We ran r²SCAN on monoclinic N12Si8Ti (P21/m, No. 11) and found that its theoretical band-gap energy is 2.2 eV.
We ran r²SCAN on tetragonal Pd2ScZn (I4/mmm, No. 139) and found that its Sc 3d PDOS at EF (states/eV/Sc atom) is 0.71, its Pd 4d PDOS at EF (states/eV/Pd atom) is 0.095 and its Zn 3d PDOS at EF (states/eV/Zn atom) is 0.007.
We ran HSE06 on rhombohedral B2CsF8Na (R-3, No. 148) and found that its theoretical band-gap energy is 10.2 eV.
We ran optB88-vdW on tetragonal CdCu2Mg2 (I4/mmm, No. 139) and found that its atomic volume is 19 Å³ per atom.
When monoclinic vanadium(V) oxyfluoride (P21/c, No. 14) is calculated with r2SCAN+rVV10, the modulus of rigidity is 20.0 GPa, the E is 46.7 GPa, the Poisson ratio is 0.17, the density is 3.50 g/cm³, the bulk modulus (K) is 21.1 GPa and the universal anisotropy index A^U is 1.1. Experiment gives VOF3 (phase not stated) a density of 2.459 g/cm³ (293 K, pycnometry).
We ran r²SCAN on monoclinic La6NO5 (C2/m, No. 12) and found that its interband ε2 at 3 eV is 1.4 and its interband ε2 at 5 eV is 1.4.
When Bi_Ta in rock salt tantalum monocarbide (substitution level 1/27) is calculated with r²SCAN, the substitution energy is 7.5 eV.
We ran r2SCAN+D3(BJ) on triclinic Ag2Ga2Mg2S5Se (P1, No. 1) and found that its energy of mixing ΔE_mix (reference states: MgAgGaSe3 and MgAgGaS3, both in space group Cm) is -4.562 meV per atom.
We ran HSE06 on trigonal Ga4NP2Sb(11-20) surface (P3m1, No. 156) (9.5 Å thick layer) and found that its theoretical band-gap energy is 1.3 eV.
We ran r²SCAN on HfTaFe4Sn2 (P4/mmm) and found that its net magnetization is 0.0 Bohr magnetons per atom.
We ran PBEsol+DMFT on MoCo (Pm-3m) (remark: not the ground state) and found that its largest lasting magnetic moment of any d shell in the paramagnetic regime is 1.012 μB, its max. instantaneous d moment is 1.830 μB and its quasiparticle mass enhancement is 2.385.
When monoclinic AgLaSe2(11-1) surface (P21/c, No. 14) is calculated with r²SCAN, the surface energy per unit area is 0.5 J/m^2.
We ran r2SCAN+rVV10 on tetragonal Ag3CuIn4Te8 (P-4, No. 81) and found that its atomic volume is 32 Å³ per atom.
We ran r²SCAN on tetragonal AgBa5Pt2 (I4/mcm, No. 140) and found that its worst-axis resistivity scaling figure of merit ρ0 × λ is 55.9 ×10⁻¹⁶ Ω m².
We ran r²SCAN on tetragonal Au4Mg2YZr (P4/mmm, No. 123) and found that its C11 is 162 GPa, its C12 is 69.0 GPa, its C13 is 88.9 GPa, its C33 is 141 GPa, its C44 is 27.1 GPa and its C66 is 21.1 GPa.
We ran r²SCAN on rhombohedral Hf3MgNi8 (R3m, No. 160) and found that its density of states at the Fermi level is 0.54 per eV per atom.
We ran r2SCAN+rVV10 on BaB2Se6(001) covered by hexagonal YSi2(10-10) and found that its smallest cross-interface atomic separation is 2.90 Å and its interface dipole is 0.19 eV.
When K2SbB3O8 (P21/c) is calculated with r²SCAN, the atomic volume is 12 Å³ per atom. In the lab, it shows a volume of 12.45 Å³/atom (293 K, diffraction).
When orthorhombic Ca2Ge3 (Cmcm, No. 63) is calculated with r²SCAN, the color coordinate L* is 71, the CIELAB a* is 1, the b* value is 2 and the CIELAB chroma C* is 2.
We ran r²SCAN on the (101) surface of zircon-type LuVO4 (I41/amd) (ending in Lu over 2 O) and found that its Δz of surface Lu (positive away from the slab center) is -0.38 Å.
We ran PBEsol+DMFT at 600 K with a fixed double counting on monoclinic Co3TcTh2 (C2/m, No. 12) (double counting: fixed, kelvin: 600) and found that its magnetic-ion contribution to the states at the poorer edge of the DMFT gap (0 if there is no gap or a wide band sets it) is 0.00 %.
When K2PdS8O26 (P-1) is calculated with r²SCAN, the heat of formation is -1.3 eV per atom.
When triclinic Br8CaLi2Np (P-1, No. 2) is calculated with r2SCAN+U, the saturation magnetization is 0.090 T.
When Cs2CdCl3F (Immm) is calculated with r2SCAN+rVV10, the 5p-projected electron count per Cs site in the occupied bands is 6.0, the centre of gravity of the occupied Cs 5p states with respect to the top of the valence band is -5.80 eV, the 4d-projected electron count per Cd site in the occupied bands is 10, the centre of gravity of the occupied Cd 4d states with respect to the top of the valence band is -5.96 eV, the 3p-projected electron count per Cl site in the occupied bands is 5.7 and the centre of gravity of the occupied Cl 3p states with respect to the top of the valence band is -0.87 eV.
When a neutral V-on-W antisite (14-fold site) in V4W5 (I4/mmm) (27-atom cell) is calculated with WC, the average DOS within approximately ±0.4 eV of the Fermi level is 0.905 states/eV per atom.
When tetragonal Pt4Si (I4/m, No. 87) is calculated with r²SCAN, the Pt 5d PDOS at EF (states/eV/Pt atom) is 0.44 and the Si 3p PDOS at EF (states/eV/Si atom) is 0.20.
When trigonal In2Pd3Sc (P-3m1, No. 164) is calculated with r²SCAN (remark: metallic, and in good metals electrons carry most of the heat), the B/G ratio is 3.59, the longitudinal acoustic velocity is 4.39 km/s, the S-wave velocity VS is 1.98 km/s, the vm is 2.23 km/s, the ΘD is 256 K and the minimum phonon thermal conductivity is 0.69 W/mK.
We ran PBEsol on Mg2MnHgTe4 (P3m1) (remark: not the ground state; without LO-TO splitting) and found that its maximum zone-center phonon frequency (no LO-TO splitting) is 267 cm^-1.
We ran r²SCAN on rhombohedral BCl12Sc7 (R3, No. 146) and found that its incompressibility is 33 GPa.
When Sc3AuAl3Si2 (P-62m) is calculated with r²SCAN, the heat of formation is -0.7 eV per atom.
When Ru(0001) covered by Bi2Ru2O7(111) is calculated with r2SCAN+rVV10, the work of interfacial separation is 2.67 J/m^2, the smallest cross-interface atomic separation is 2.02 Å and the work function difference (Bi2Ru2O7 minus Ru) is -1.37 eV.
We ran r2SCAN+rVV10 on Cd5TeS4 (I-4m2) and found that its incompressibility is 58 GPa.